Simulation summary

Within hybrid DFT (HSE06), B3N3H3F3 [R-3c] is found to have a calculated E_gap of 7.00 eV.

Within rVV10, cobalt bromide (CoBr2) [P-3m1, No. 164] is found to have a calculated E_gap of 0.37 eV. Measurements on CoBr2 (P-3m1) find a band gap of 3.0 eV (film, 1 layer, scanning tunnelling spectroscopy).

Cu2CdGeTe3S [Cm] was studied in r²SCAN+rVV10, where its calculated E_gap equals 0.21 eV.

Within PBEsol+DMFT, intermetallic Mn5Au [Cmmm, No. 65] is found to have a calculated E_gap of 0.00 eV.

Within DFT (r2SCAN), MoSi2-type OsAl2 is found to have a calculated E_gap of 0.46 eV.

A random solid solution of AgIn(Te0.25Se0.75)2 [I-42d, No. 122] was studied in hybrid DFT (HSE06), where its calculated E_gap equals 0.89 eV.

Cd4SSe2Te [P-4m2, No. 115] (uniaxial [001] strain of +0.5%) was studied in mBEEF, where its calculated E_gap equals 1.07 eV.

Within r²SCAN+rVV10, HfTi3CN2 [P1, No. 1] (uniaxial [100] strain of -1.6%) is found to have a calculated E_gap of 0.00 eV.

CsPF4 [C2] was studied in DD-r²SCANH, where its calculated E_gap equals 8.82 eV.

hafnium gallium arsenide (Hf6GaAs2) [P-62m, No. 189] was studied in DFT (r2SCAN), where its calculated E_gap equals 0.00 eV.

Tb5Si3C [P6_3/mcm, No. 193] was studied in DFT (r2SCAN) (remark: 4f levels left out), where its calculated E_gap equals 0.00 eV.

Within OFR2, LaYSiSe [R3m] (on the lattice of LaYGeSe) is found to have a calculated E_gap of 0.00 eV.

magnesium beryllium sulfide (MgBeS2) [I-42d, No. 122] was studied in hybrid DFT (HSE06), where its calculated E_gap equals 4.18 eV.

Within hybrid DFT (HSE06), Pb(XeF2)3(PF6)2 [C2/m, No. 12] is found to have a calculated E_gap of 4.40 eV.

Within vdW-DF3-opt2, BiAlF6 [R-3] (remark: doubtful: it relaxed to a cell whose proportions differ from the given one's by over 8%) is found to have a calculated E_gap of 5.42 eV.

Within hybrid DFT (HSE06), C8H7ClO [P2_12_12_1, No. 19] is found to have a calculated E_gap of 4.11 eV.

Within DD-r²SCANH, SO2 [P2_1, No. 4] (under 1.5 GPa) is found to have a calculated E_gap of 6.39 eV.

SnS2 [Fd-3m] (+5.4% shear strain between [001] and [110]) was studied in HISS, where its calculated E_gap equals 2.18 eV. Experimentally, unstrained SnS2 (hexagonal, P-3m1) has a band gap of 2.3 eV.

Within hybrid DFT (HSE06), CaVP2O7 [P-1, No. 2] is found to have a calculated E_gap of 4.23 eV.

trirutile CuTa2O6 was studied in DFT (r2SCAN), where its calculated E_gap equals 0.00 eV. Experiment gives CuTa2O6 (phase not stated) a band gap of 2.4 eV (approximate).

Within mBEEF, Zn4SiGe3As8 [C2, No. 5] is found to have a calculated E_gap of 0.00 eV.

Zr3SSe3Te2 [P3m1, No. 156] was studied in MS-B86bl, where its calculated E_gap equals 0.00 eV.

Nb4SnC2Bi [P-6m2] was studied in DFT (r2SCAN), where its calculated E_gap equals 0.00 eV.

Within hybrid DFT (HSE06), NiSeBr [C2/m, No. 12] is found to have a calculated E_gap of 0.80 eV.

U2O3Cl4 [C2/m, No. 12] was studied in hybrid DFT (HSE06), where its calculated E_gap equals 3.38 eV.

AgPt2Se4 [P2/m] was studied in hybrid DFT (HSE06), where its calculated E_gap equals 0.67 eV.

LaPtAg [Pmma] was studied in DFT (r2SCAN), where its calculated E_gap equals 0.00 eV.

CaAg3Si2 [P6/mmm] (on the lattice of CaAg3Ga2) was studied in hybrid DFT (HSE06), where its calculated E_gap equals 0.00 eV.

Within MN12-SX, CGeSi6 [R3m] is found to have a calculated E_gap of 0.00 eV.

Hf4Co2Cu [R-3m] was studied in hybrid DFT (HSE06), where its calculated E_gap equals 0.00 eV.

MgH4S2I2 [Cmm2, No. 35] was studied in hybrid DFT (HSE06), where its calculated E_gap equals 4.75 eV.

barium silver aluminum sulfide (Ba2AgAlS4) [P2_1/c, No. 14] was studied in hybrid DFT (HSE06), where its calculated E_gap equals 3.02 eV.